Calculations on TlCePa2O8 (space group I-4m2) with r2SCAN yield an E_hull of 46 meV atom⁻¹, an E_coh of 6.72 eV/atom, a density of states at the Fermi level of 0.30 per eV per atom, a bare Sommerfeld coefficient of 8.4 mJ/(mol K²), a calculated density of 9.59 g/cm³ and a SOC-corrected formation energy of -3.267 eV/atom.
Calculations on trigonal TaNb6WC4 (space group P3m1, trigonal) (biaxial ε∥ = +1%, (0001) plane) with PBEsol+DMFT yield an electronic specific heat coefficient Cel/T of 10.57 mJ/(mol K²).
With r2SCAN, we obtain for cubic HfMnCo4 (space group F-43m, cubic) an E_hull of 0.0 meV atom⁻¹, an E_coh of 5.01 eV/atom, a density of states at the Fermi level of 1.07 per eV per atom, a bare Sommerfeld coefficient of 15.12 mJ/(mol K²), a calculated density of 10.12 g/cm³ and a SOC-corrected formation energy of -0.263 eV/atom.
With r2SCAN, we obtain for monoclinic ordered Ta0.5Nb0.5W2 (space group C2/m, monoclinic) an E_hull of 0.0 meV atom⁻¹, an E_coh of 7.80 eV/atom, a density of states at the Fermi level of 0.36 per eV per atom, a bare Sommerfeld coefficient of 2.55 mJ/(mol K²), a calculated density of 16.94 g/cm³ and a SOC-corrected formation energy of -0.081 eV/atom.
Calculations on Mg2PdAgAu4 (space group P4/mmm) with r2SCAN yield an E_hull of 26 meV atom⁻¹, an E_coh of 3.43 eV/atom, a density of states at the Fermi level of 0.30 per eV per atom, a bare Sommerfeld coefficient of 5.68 mJ/(mol K²), a calculated density of 12.92 g/cm³ and a SOC-corrected formation energy of -0.430 eV/atom.
Calculations on tetragonal Ca3AgIn12 (space group P4/mmm, tetragonal) with r2SCAN yield an E_hull of 49 meV atom⁻¹, an E_coh of 2.67 eV/atom, a density of states at the Fermi level of 0.43 per eV per atom, a bare Sommerfeld coefficient of 16.2 mJ/(mol K²) and a calculated density of 6.63 g/cm³.
With r2SCAN, we obtain for tetragonal SrPtN (space group P4/mmm, tetragonal) an E_hull of 21 meV atom⁻¹, an E_coh of 4.89 eV/atom, a density of states at the Fermi level of 0.31 per eV per atom, a bare Sommerfeld coefficient of 2.19 mJ/(mol K²), a calculated density of 8.64 g/cm³ and a SOC-corrected formation energy of -0.789 eV/atom.
Experimentally, Ru (P63/mmc) has a Sommerfeld coefficient of 2.95 mJ/(mol K²) (from 1.5 to 4 K, from the heat capacity). Calculations on Ru (space group Pm-3n) with PBEsol+DMFT yield an electronic specific heat coefficient Cel/T of 4.353 mJ/(mol K²).
Calculations on Tl2SrO4 (space group Pnma) with r2SCAN yield a phonon entropy Sph(50 K) of 20.3 J/(mol K), a phonon entropy Sph(100 K) of 61.6 J/(mol K), a phonon entropy Sph(200 K) of 136.5 J/(mol K), a phonon entropy Sph(298 K) of 193.9 J/(mol K), a phonon entropy Sph(600 K) of 306.6 J/(mol K) and a phonon entropy Sph(1000 K) of 394.1 J/(mol K).
With r2SCAN, we obtain for trigonal Al3As2Sb (space group P3m1, trigonal) a lowest zone-center optical phonon frequency (negative if imaginary) of 57.30 cm^-1, an orientation-averaged linear thermal expansion coefficient αL(300 K) of 4.373 ppm/K, a CTE perpendicular to c at room temperature of 4.595 ppm/K, a linear thermal expansivity along c at room temperature of 3.930 ppm/K, a Grüneisen γ(300 K) of 0.603 and a Cp(300 K) of 133.86 J/(mol K).
With PET-OMAD-S (machine-learned potential), we obtain for GeSi3O8 (space group C2/m) a lowest zone-center optical phonon frequency (negative if imaginary) of 192.7 cm^-1, an orientation-averaged linear thermal expansion coefficient αL(300 K) of 4.643 ppm/K, a Grüneisen γ(300 K) of 1.207, a Cp(300 K) of 181.0 J/(mol K) and an absolute entropy at 298.15 K of 116.38 J/(mol K).
With r2SCAN, we obtain for tetragonal Zr2MoGa2 (space group P4/mbm, tetragonal) an E_hull of 73 meV atom⁻¹, an E_coh of 5.04 eV/atom, a density of states at the Fermi level of 0.57 per eV per atom, a bare Sommerfeld coefficient of 6.70 mJ/(mol K²) and a calculated density of 7.67 g/cm³.
With r2SCAN, we obtain for ScFe2Al4 (space group I4/mmm) an E_hull of 88 meV atom⁻¹, an E_coh of 4.27 eV/atom, a density of states at the Fermi level of 0.53 per eV per atom, a bare Sommerfeld coefficient of 8.82 mJ/(mol K²) and a calculated density of 4.22 g/cm³.
Calculations on tetragonal BaRh2B2 (space group I4/mmm, tetragonal) with r2SCAN yield a phonon entropy Sph(50 K) of 14.5 J/(mol K), a phonon entropy Sph(100 K) of 43.0 J/(mol K), a phonon entropy Sph(200 K) of 92.0 J/(mol K), a phonon entropy Sph(298 K) of 130.0 J/(mol K), a phonon entropy Sph(600 K) of 208.0 J/(mol K) and a phonon entropy Sph(1000 K) of 269.5 J/(mol K).
With r2SCAN, we obtain for triclinic LuMoO4Cl (space group P-1, triclinic) a phonon entropy Sph(50 K) of 16.8 J/(mol K), a phonon entropy Sph(100 K) of 53.9 J/(mol K), a phonon entropy Sph(200 K) of 121.1 J/(mol K), a phonon entropy Sph(298 K) of 172.2 J/(mol K), a phonon entropy Sph(600 K) of 277.2 J/(mol K) and a phonon entropy Sph(1000 K) of 361.9 J/(mol K).
With r²SCAN+rVV10, we obtain for amorphous In0.81Zn0.19Ox (remark: a learned potential made the glass) a S_vib at room temperature of 2.74 k_B per atom and a zero-point energy per atom of 59.0 meV atom⁻¹.